We ran r2SCAN+rVV10 on P42/mnm RuO2(100) on P2/c YTaO4(010) (remark: this method failed a lab check: work of separation) and found that its work of separation per unit area is 1.23 J/m^2.
When Pt₅Au [No. 65] is calculated with DFT (r2SCAN), the volume is 15.6 Å³ per atom.
When AlGaAs2O8 [I-4m2] is calculated with MACE-MPA-0 (machine-learned potential), the formation energy is -1.65 eV per atom.
We ran DFT (r2SCAN) on Pt3Ag2 [P-3m1] and found that its density of states at the Fermi energy is 0.68 per eV per atom.
We ran DFT (r2SCAN) on a Hf_Y center in tetragonal barium yttrium tantalate (1 in 4) and found that its calculated largest gap near E_F is 3.820 eV and its calculated E_LUMO − E_HOMO is 0.000 eV. When undoped Ba2YTaO6 (Fm-3m) is measured, the band gap is 4.6 eV (powder, diffuse reflectance).
When Y₂RuGa₃ [No. 166] is calculated with DFT (r2SCAN), the zz component of the Y electric-field-gradient tensor in its principal axis system is 4.54 ×10²¹ V/m², the η of the EFG at Y is 0.00, the zz component of the Ru electric-field-gradient tensor in its principal axis system is 5.17 ×10²¹ V/m², the η of the EFG at Ru is 0.00, the size of the Ru NMR quadrupolar coupling C_Q is 57.5 MHz and the position of the highest-frequency peak in the ruthenium NQR spectrum is 17.3 MHz.
When PdRuF₆ [No. 148] (+1% biaxial strain in the (0001) plane, other dimensions held) is calculated with DFT (PBEsol) (remark: doubtful: a reported test of magnetic order or of stability may not show what is said of it), the largest on-site spin moment is 1.065 μB.
We ran PET-OMAD-S (machine-learned potential) on CdSbP [No. 24] and found that its arithmetic mean of the Voigt and Reuss shear moduli is 24.00 GPa, its aggregate Young's modulus Y (VRH) is 59.68 GPa, its Voigt-Reuss-Hill Poisson ratio ν_VRH is 0.243, its longitudinal acoustic velocity (polycrystalline average) is 3.507 km s⁻¹, its polycrystalline shear wave velocity is 2.043 km s⁻¹ and its θ_D^el is 229.2 K.
We ran LDA (VWN) on Ti3Se2Te4 [P-6m2] and found that its density of states within about 0.2 eV of the Fermi energy is 0.681 states/eV per atom.
When Mo₂Pd₄Pt₃ [No. 2] is calculated with DFT (r2SCAN), the interband contribution to ε_2 at 0.5 eV is 120, the interband contribution to ε_2 at 0.75 eV is 87, the interband contribution to ε_2 at 1 eV is 73, the interband contribution to ε_2 at 1.25 eV is 61, the interband contribution to ε_2 at 1.5 eV is 52 and the interband contribution to ε_2 at 2 eV is 43.
When Ba₂MnTe₃ [No. 62] (temperature: 500, grain: 50) is calculated with DFT (r2SCAN), the four-phonon contribution to the total scattering rate of heat-carrying phonons at 500 K (BTE, r2SCAN) is 13.2 % and the phonon mean free path at which the normalized cumulative κ_L reaches 0.5 (BTE with r2SCAN, T = 500 K) is 11.2 nm.
When F-43m CuCl(110) on F-43m SiGe(110) is calculated with r2SCAN+rVV10 with dielectric-dependent hybrid r2SCAN band edges (remark: this method missed its lab check), the valence band step from the substrate to the film is -2.59 eV.
When Sr2AlNbO6 [Fm-3m] (+3% uniaxial strain along [111]) is calculated with M08-HX, the calculated band gap is 7.51 eV.
We ran DFT (PBEsol) on YNi₃Al₄ [No. 229] and found that its density of states within about 0.4 eV of the Fermi energy is 0.956 states/eV per atom and its Γ-point frequency of the computational cell's topmost phonon branch is 434.8 cm^-1.
We ran r2SCAN+U shifted to the HSE06 gap on BaCaCoF6 [P-31c] and found that its absorption threshold for vertical transitions at α = 1 μm⁻¹ is 7.85 eV, its calculated absorption onset relative to the band gap is 2.62 eV, its absorption threshold for vertical transitions at α = 10 μm⁻¹ is 8.95 eV, its α_direct at λ = 589 nm is 0.00 per μm and its ideal solar cell efficiency η (thickness L = 0.5 μm, direct absorption) is 0.0 %.
When Ti₂Ni₂RhIrGa₂ [No. 115] is calculated with DFT (r2SCAN), the dE_g/dP is -1.2 meV/GPa, the calculated volume deformation potential of the band gap a_V is 0.25 eV, the calculated dE_g^dir/d ln V is 0.39 eV, the logarithmic volume derivative of the magnetic moment is 1.08 and the bulk modulus under hydrostatic loading is 202 GPa.
We ran DFT (r2SCAN) on the Al_Ge–F_O center in hexagonal germania (remark: Al_Ge–F_O(-2) is lower with its parts further apart) and found that its metastable E(-1/-2) - E_VBM is 4.31 eV.
When K₃Ce₃MgS₈ [No. 166] is calculated with r2SCAN+rVV10, the calculated E_g (insulating spin channel) is 1.88 eV.
When BaAuIn₂ [No. 63] is calculated with DFT (r2SCAN), the CIELAB lightness L* is 79, the a* coordinate in CIELAB color space is -2, the b* value is 2 and the chroma C* is 2.
We ran DFT (PBEsol) on Sr4As2ClBr [P-1] (at 1.5 GPa) and found that its hole effective mass (harmonic mean over directions) is 0.253 m_e.
We ran DFT (r2SCAN) on Rb₂Li₁₄Pb₃O₁₄ [No. 71] and found that its mean Bader atomic volume of rubidium is 25.2 Å^3, its mean Bader atomic volume of lithium is 3.0 Å^3, its mean Bader atomic volume of lead is 14.0 Å^3 and its mean Bader atomic volume of oxygen is 17.0 Å^3.
We ran PBEsol+D3 on SnGe₂C₃Si₂ [No. 1] (remark: doubtful: the gap is so narrow that the bands may be crossed or inverted) and found that its calculated band gap is 0.03 eV.
When CeNiSb2 [P21/m] is calculated with DFT (r2SCAN), the net magnetization is 0.01 Bohr magnetons per atom.
We ran r2SCAN+U on CrTaO4 [I41md] and found that its electron band mass is 2.90 m_e.
When KHg₂InS₄ [No. 23] is calculated with r2SCAN+rVV10 shifted to the HSE06 gap, the refractive index along the a axis at 589 nm is 2.68, the refractive index along the b axis at 589 nm is 2.53 and the c-axis refractive index at 589 nm is 2.20.
When CaSnS₂ [No. 11] is calculated with r2SCAN + spin-orbit coupling, the SOC-induced valence-band spin splitting is 0.00 meV, the linear-in-k valence-band spin-splitting parameter is 0.00 eV Å, the spin splitting of the conduction band is 0.00 meV and the spin-splitting coefficient α_CB is 0.00 eV Å.
When ZnAlCr₄S₈ [No. 216] (at 300 K) is calculated with DFT (r2SCAN), the ω at 50% κ_ph accumulation is 56 cm^-1 and the ω at 90% κ_ph accumulation is 147 cm^-1.
When Au₄H₄SeS₃ [No. 8] is calculated with rVV10, the lowest zone-center optical phonon frequency (negative if imaginary) is 35.32 cm^-1.
When VPbO₂ [No. 166] (+1% uniaxial strain along [11-20]) is calculated with hybrid DFT (HSE06), the net magnetization is 0.48 Bohr magnetons per atom.
When the (001) facet of MoRu₆Al₅ [No. 71] (outermost layer Ru₂Al₂, subsurface MoRu₂Al) is calculated with DFT (r2SCAN), the Al surface-atom displacement along the outward normal, referenced to the slab center is -0.02 Å and the Ru surface-atom displacement along the outward normal, referenced to the slab center is -0.05 Å.
When Co8Pt3 [C2/m] is calculated with DFT (r2SCAN), the absolute local spin moment on Pt including SOC is 0.35 μB and the net μ_spin (SOC) is 16.21 μB per formula unit.
When Ca on Bi's site in CaBi2O4 [C2/c] (site 8f at 0.08 0.26 0.99, in the growth that favours it most) is calculated with r2SCAN with HSE06 band edges, the E_form (E_F at midgap) is 0.95 eV.